r2SCAN run on MnFeAs (space group P-62m) finished: formation energy per atom = -0.21 eV/atom
r2SCAN+rVV10 shifted to the HSE06 gap run on C16H15NOS (space group Cc) finished: refractive index n along [010] at λ = 589 nm = 1.77, refractive index at 589 nm in a direction 38° from the a axis = 1.81, refractive index at 38° from [001] at a wavelength of 589 nm = 1.88
r2SCAN run on Nb2TiC3 (space group C2/m), (010) surface, 9.3 Å film finished: surface energy σ = 3.44 J m-2
HSE06 run on La2MoO6 (space group I-42m) finished: calculated smallest direct gap = 5.15 eV, calculated E_g (with SOC) = 5.01 eV; vs measured: band gap = 3.65 eV (powder, absorption edge from reflection spectrum)
r2SCAN run on CuAlW2O8 (space group P2/c) finished: K_0 = 189 GPa
r2SCAN+rVV10 run on K2CaZrSe4 (space group P2/m) finished: distance to the convex hull = 22 meV/atom, energy of cohesion = 4.38 eV/atom, mass density = 3.96 g/cm3
PET-OMat-S (machine-learned potential) run on VGeSb (space group P4/nmm) finished: modulus of rigidity (Hill average) = 88.25 GPa, modulus of elasticity (Hill average) = 215.2 GPa, second-order elastic constant C11 = 225.4 GPa, second-order elastic constant C12 = 109.6 GPa, second-order elastic constant C13 = 58.37 GPa, second-order elastic constant C33 = 248.1 GPa
PBEsol run on LaCoPoO6 (space group P312) finished: softest optical mode frequency at q = 0 (negative if unstable) = 111.5 cm⁻¹
r2SCAN+rVV10 run on BaRuAs (space group P4/nmm), 99Ru Mössbauer spectrum finished: Ru isomer shift relative to Ru metal = -0.52 mm/s, Ru Mössbauer quadrupole coupling constant e²qQ = 0.26 mm/s, electric field gradient (EFG) V_zz at ruthenium nuclei = 3.31 ×10²¹ V/m², Ru quadrupolar asymmetry parameter η_Q = 0.00
optB86b-vdW run on B1 LiCl finished: orientation-averaged shear modulus G = 24.2 GPa, tensile modulus (isotropic) = 58.8 GPa, isotropic Poisson's ratio = 0.218, second-order elastic constant C11 = 62.9 GPa, second-order elastic constant C12 = 20.7 GPa, second-order elastic constant C13 = 20.7 GPa; vs measured: shear modulus = 19.23 GPa (rock salt, 295 K, Hill average of measured single-crystal constants, ultrasonic pulse), Young's modulus = 47.97 GPa (NaCl structure, polycrystal, 298 K, Voigt-Reuss-Hill average of single-crystal constants, from single-crystal elastic constants), Poisson's ratio = 0.217 (rock salt, 300 K, Hill average of measured single-crystal constants, ultrasonic pulse), C11 = 49.27 GPa (single crystal, 295 K), C12 = 22.6 GPa (rock salt, single crystal)
r2SCAN+rVV10 run on Ba2Pd3AgSb4 (space group P-4m2) finished: Sb 5s electron count per atom (filled states) = 1.7, occupied Sb 5s band center relative to the Fermi level = -9.40 eV, Sb 5p electron count per atom (filled states) = 3.8, occupied Sb 5p band center relative to the Fermi level = -2.95 eV
r2SCAN run on ScGaSiO5 (space group C2/m) finished: net spin moment = 0.00 μB/atom
r2SCAN run on MgNi4Sb (space group F-43m) finished: volume-normalized absorption cross section of a small nanosphere in water (400–700 nm) = 16 μm²/μm³, volume-normalized absorption cross section of a small nanosphere in water (700–1350 nm) = 4.7 μm²/μm³
r2SCAN run on orthorhombic NiGe, at a temperature of 600 K (remark: metallic, and in good metals electrons carry most of the heat; by r2SCAN, their part is 67 W/(m K) at 300 K; the lattice part leaves out scattering by electrons, so may be too high) finished: lattice thermal conductivity κ_L in the a direction = 4.1 W/(m·K), LTC along the b-axis = 3.1 W/(m·K), κ_L,c = 3.2 W/(m·K)
r2SCAN run on WPdB (space group Cmcm) finished: reflectance (λ = 450 nm) = 55 %, reflectance (λ = 550 nm) = 60 %, reflectance (λ = 633 nm) = 61 %, reflectance (λ = 650 nm) = 61 %
r2SCAN+U run on Na2MnGeO4 (space group Pc) finished: net spin moment = 0.00 μB/atom